## CuCd2ScTe4 (space group Aem2)
hybrid DFT (HSE06) results
formation energy: -0.70 eV per atom

## BaCuFeF6 (space group P-1)
r²SCAN+U results
formation energy: -2.87 eV per atom

## Y6GeAs2S3 (space group C2/m)
DFT (r2SCAN) results
formation energy: -1.96 eV per atom

## Ca3Cu12NiO16 (space group Fmm2)
hybrid DFT (HSE06) results
formation energy: -1.10 eV per atom

## ThCu6 (space group Pnma)
DFT (r2SCAN) results
formation energy: -0.14 eV per atom

## tellurium(VI) oxide (TeO3) (space group C2/c)
DFT (r2SCAN) results
formation energy: -0.68 eV per atom
experimental value: TeO3 (R-3c): formation enthalpy = -348 kJ/mol (298 K)

## HgRu(SO4)2 (space group P-1)
DFT (r2SCAN) results
formation energy: -1.09 eV per atom

## Y5LiIn4 (space group P4/mmm)
AM05 results
remark: doubtful: it includes the strain energy of another functional's geometry
formation energy: -0.42 eV per atom

## Sr3Mg2Zn4 (space group C2/m)
DFT (r2SCAN) results
formation energy: -0.16 eV per atom

## ZrNi4In (space group F-43m)
DFT (r2SCAN) results
formation energy: -0.38 eV per atom

## double perovskite strontium magnesium tungstate (space group I4/m)
r²SCAN+U results
formation energy: -3.01 eV per atom

## Ti2V3P5 (space group C2221)
r²SCAN+rVV10 results
formation energy: -1.05 eV per atom

## Li2Ni3F8 (space group P4332)
r²SCAN+U results
formation energy: -2.54 eV per atom

## Y6Zn2AlIn3 (space group I4mm)
r²SCAN-L results
remark: doubtful: it includes the strain energy of another functional's geometry
formation energy: -0.47 eV per atom

## Au7Zn2Ga (space group C2/c)
DFT (r2SCAN) results
formation energy: -0.13 eV per atom

## C12H32CaO19 (space group C2)
r²SCAN+rVV10 results
formation energy: -0.85 eV per atom

## HgBeO2 (space group P21)
r²SCAN+rVV10 results
formation energy: -1.68 eV per atom

## Ca2Rh3CuAs4 (space group P-4m2)
DFT (r2SCAN) results
formation energy: -0.74 eV per atom

## CaAuZn (space group Imm2)
DFT (r2SCAN) results
formation energy: -0.64 eV per atom

## La8Al2Ge (space group C2/m)
hybrid DFT (HSE06) results
remark: doubtful: it includes the strain energy of another functional's geometry
formation energy: -0.34 eV per atom

## SbAs3O4F4 (space group P1)
rVV10 results
formation energy: -1.75 eV per atom

## Sc4Ta2C5 (space group P1)
DFT (r2SCAN) results
formation energy: -0.77 eV per atom

## γ-lithium aluminium oxide
DFT (r2SCAN) results
formation energy: -2.96 eV per atom
experimental value: formation enthalpy = -1190 kJ/mol (298 K, Kubaschewski's thermochemical tables)

## Li3NdY2Se6 (space group C2/m)
DFT (r2SCAN) results
formation energy: -1.95 eV per atom

## aluminium monoxycarbide (Al2CO) (space group P-4m2)
DFT (r2SCAN) results
formation energy: -1.47 eV per atom

## Bi2ZrO5 (space group Pnma)
DFT (r2SCAN) results
formation energy: -2.15 eV per atom

## Mg4ZnCd3In4 (space group P-43m)
hybrid DFT (HSE06) results
formation energy: -0.03 eV per atom

## SrCuIn3 (space group I4mm)
TM results
remark: doubtful: it includes the strain energy of another functional's geometry
formation energy: -0.29 eV per atom

## Ce2PaO4Se (space group P4/mmm)
r²SCAN+U results
formation energy: -3.61 eV per atom

## NaZnSb (space group P4/nmm)
DFT (r2SCAN) results
formation energy: -0.41 eV per atom

## Pb3GeSSe3 (space group Cm)
DFT (PBEsol) results
formation energy: -0.45 eV per atom

## InSbNb2O8 (space group C2)
hybrid DFT (HSE06) results
formation energy: -2.19 eV per atom